Calculated properties

[r²SCAN+U] brownmillerite Ca2MnAlO5, V_Al× defect, at the Al-rich extreme: unrelaxed formation energy = 12.15 eV, change of net moment = -3 μB
[r²SCAN+rVV10] amorphous As37Te63 (remark: a learned potential made the glass): harmonic heat capacity (500 K) = 0.228 J/(g K), harmonic heat capacity (600 K) = 0.229 J/(g K)
[GAM] (1 0 0)-oriented VNbO4 surface (No. 35), 13.1 Å thick film (remark: doubtful): work function = 4.53 eV
[r2SCAN] Sr2Nb2O5N (P4/mmm): plasma frequency = 3.71 eV, rms Fermi velocity = 5.99 ×10⁵ m/s, resistivity times mean free path = 21.4 ×10⁻¹⁶ Ω m², lowest plasma frequency = 3.64 eV, highest plasma frequency = 3.74 eV, resistivity times mean free path along best axis = 21.3 ×10⁻¹⁶ Ω m²
[r²SCAN shifted to the HSE06 gap] Na2MnUSe4 (P2/m): refractive index at 589 nm (at 29° from c) = 2.35, refractive index at 589 nm (at 10° from a) = 2.69, refractive index at 589 nm (along b) = 2.74
[r2SCAN] (0 0 1)-oriented monoclinic LaSc3(BO3)4 surface (No. 15), O termination above O and B, from the bulk band edges: surface ionization energy = 7.07 eV
[r2SCAN] Y2NS (No. 160): magnetisation = 0.11 T, spin polarisation at Fermi level = -2 %
[r2SCAN] Cd5Zn3Se8 (No. 156), Zn_i× defect, 48-atom host supercell: calculated widest gap near the Fermi level = 0.577 eV, calculated gap between filled and empty levels = 0.452 eV
[r²SCAN with spin–orbit coupling] PbSO4 (No. 62), n-type conduction: Seebeck coefficient at 600 K (doping 1e+18 per cm³) = -761 μV/K, Seebeck coefficient at 600 K (doping 1e+19 per cm³) = -563 μV/K, Seebeck coefficient at 600 K (doping 1e+20 per cm³) = -365 μV/K, Seebeck coefficient at 600 K (doping 1e+21 per cm³) = -171 μV/K
[a dielectric-dependent hybrid with spin–orbit coupling] β-(AlxGa1−x)2O3 (x = 0.375)/β-(AlxGa1−x)2O3 (x = 0.25) heterojunction, coherently strained to (001)-oriented β-Ga2O3: electron barrier from the first layer into the second = -0.230 eV, calculated first layer's gap = 5.714 eV, calculated second layer's gap = 5.391 eV
[r2SCAN] KLiSi2O5 (No. 4): bulk modulus = 46 GPa
[r2SCAN] BaNb4O6 (No. 123): resistivity at 300 K (a) = 25 μΩ cm, resistivity at 300 K (c) = 27 μΩ cm
[r²SCAN+rVV10] MnNbS5 (P21/m), (201) surface, ending in half a plane of S over 2 S, half a plane of S and S: outer atoms move out from slab middle (S) = 0.05 Å
[HSE06] CsCd2NpBr8 (No. 147): calculated least direct gap = 3.37 eV
[r²SCAN shifted to the HSE06 gap] Rb3Eu(BO3)2 (No. 58): refractive index at long wavelengths = 1.72, electronic permittivity = 2.97, refractive index at 589 nm = 1.83, birefringence at long wavelengths = 0.118, birefringence at 589 nm = 0.229, onset of direct absorption at 1 per μm = 2.58 eV
[PBEsol] TiMo5RuAg (No. 25): lowest optical phonon at the zone centre (negative if imaginary) = 97.06 cm⁻¹
[PBE0] β-Si3N4, Hf_Si–C_Si complex (remark: some electrons of C_Si–Hf_Si(-4) may be the host's own; C_Si–Hf_Si(-4) may not be converged): transition level above valence band (-3/-4) = 5.76 eV
[r²SCAN+rVV10] Rb2LiVS4 (Fddd): shear modulus = 9.7 GPa, Young's modulus = 24.7 GPa, Poisson ratio = 0.28, density = 2.73 g/cm³, hydrostatic bulk modulus = 18.2 GPa, universal anisotropy index = 0.82
[r2SCAN] crystalline Pd on amorphous HfSiO4 with 7 O/nm² between them (remark: a learned potential made the glass): work function of the parted electrode = 6.277 eV, unrelaxed work of separation = 1.136 J/m²
[r2SCAN] Fe3N (C2221): interband ε2 (3 eV) = 15, interband ε2 (5 eV) = 7.3
[r2SCAN] Ca4Pt2Cu (No. 166): plasma frequency = 3.40 eV, rms Fermi velocity = 5.22 ×10⁵ m/s, resistivity times mean free path = 23.0 ×10⁻¹⁶ Ω m², lowest plasma frequency = 3.26 eV, highest plasma frequency = 3.47 eV, resistivity times mean free path along best axis = 21.9 ×10⁻¹⁶ Ω m²
[r2SCAN] Cr7Se8 (C2/m): volume = 19.6 Å³ per atom [observed: volume 18.64 Å³/atom (diffraction)]
[PET-OMAD-S (machine-learned potential)] ZrTi2Ru (No. 99) (remark: without LO-TO splitting): highest zone-center phonon frequency = 265 cm⁻¹
[r²SCAN with spin–orbit coupling] PdPt3Se8 (R-3m) (remark: The undoped crystal's own electrons and holes change the coefficient by 10 μV/K or more up to 10²⁰ per cm³ at 300 K, up to 10²⁰ at 600 K and up to 10²¹ at 900 K, and the second set's often at heavier doping and lower temperature too. Those values, of which some even have their sign reversed, hang on the overlap, and on giving electrons and holes the same relaxation time. r2SCAN can close a real gap. HSE06 gives these bands a gap of 0.06 eV): undoped Seebeck coefficient (a, 300 K) = -39 μV/K, undoped Seebeck coefficient (a, 600 K) = -39 μV/K, undoped Seebeck coefficient (a, 900 K) = -35 μV/K, undoped Seebeck coefficient (c, 300 K) = -1 μV/K, undoped Seebeck coefficient (c, 600 K) = -22 μV/K, undoped Seebeck coefficient (c, 900 K) = -35 μV/K